Simulation summary

1. hexagonal ScPtZn4 in P6/mmm, no. 191: r²SCAN states at Fermi level with spin-orbit coupling 0.39 per eV per atom, cohesive energy with spin-orbit coupling 3.00 eV/atom
2. FeBr2 in P-3m1, on the r2SCAN+U+rVV10 structure: r2SCAN+U+rVV10 with independent particles and HSE06's gap, at 589 nm refractive index 2.10, birefringence 0.115
3. tetragonal AlB4N5 in I-4m2, no. 119, (001) in-plane biaxial strain of -1.5%: HSE06+BSE binding energy of the lowest direct exciton 0.381 eV, refractive index at 589 nm with excitons 2.144
4. monoclinic Ti8C3N4 in C2/m, no. 12: r²SCAN elastic constant (C11) 511 GPa, elastic constant (C12) 129 GPa, elastic constant (C13) 129 GPa, elastic constant (C22) 505 GPa, elastic constant (C23) 129 GPa, elastic constant (C33) 511 GPa
5. orthorhombic ordered Ga0.75Al0.25P0.5Sb0.5 in Cmm2, no. 35, uniaxially strained by +4.5% along [001]: GGA-PBEsol energy relative to the unstrained cell 11.35 meV/atom, uniaxial stress, positive in tension 3.521 GPa
6. rhombohedral Mg2CoCd3 in R-3m, no. 166: HSE03 net magnetic moment 0.31 μB per atom
7. tetragonal Na6PbO5 in I4mm, no. 107: r²SCAN bulk over shear modulus 1.86, longitudinal sound speed 5.20 km/s, transverse sound speed 2.91 km/s, mean sound speed 3.24 km/s, Debye temperature 403 K, minimum lattice thermal conductivity 1.1 W/(m K)
8. chalcopyrite copper aluminium disulphide: r²SCAN volume 18.4 Å³ per atom [experiment: volume = 18.57 Å³/atom (diffraction)]
9. tetragonal AgCuCdSiSe4 in I-4, no. 82, substitutional F impurity at the Se site (FSe): DD-RSH-CAM transition level above valence band (+1/0) 1.84 eV, transition level below conduction band (+1/0) 0.01 eV
10. CuPt-ordered InAs0.5P0.5 in R3m, no. 160: r2SCAN+rVV10 percent change of axes for 1 percent of volume (a) 0.33, percent change of axes for 1 percent of volume (c) 0.33
11. CsAuCmTe3 in Cmcm: r2SCAN+rVV10 electrons per atom (filled shells, Cs 5p) 6.0, band centre from the Fermi level (filled shells, Cs 5p) -8.44 eV, electrons per atom (filled shells, Au 5d) 9.7, band centre from the Fermi level (filled shells, Au 5d) -3.94 eV, electrons per atom (filled shells, Cm 6d) 2.2, electrons per atom (filled shells, Cm 5f) 7.2
12. monoclinic Ba3GeI2 in C2/m, no. 12: r2SCAN+rVV10 net magnetic moment 0.00 μB per atom
13. monoclinic Cs6Au2I2Br in C2/m, no. 12: HSE computed band gap 0.00 eV
14. trigonal Hf2ZrSe4Te2 in P-3m1, no. 164, (0001) in-plane biaxial strain of +1.5%: HSE03 (remark: doubtful: the smearing may have much effect on the result) computed band gap 0.19 eV
15. MnHfSe4 in P2/m: r2SCAN+rVV10 mean Bader charge (Mn) 1.16 e, mean Bader charge (Hf) 2.07 e, mean Bader charge (Se) -0.81 e
16. Sr2Au3In5 in Cmc21: r²SCAN mean Bader basin volume (Sr) 19.1 Å³, mean Bader basin volume (Au) 28.8 Å³, mean Bader basin volume (In) 24.1 Å³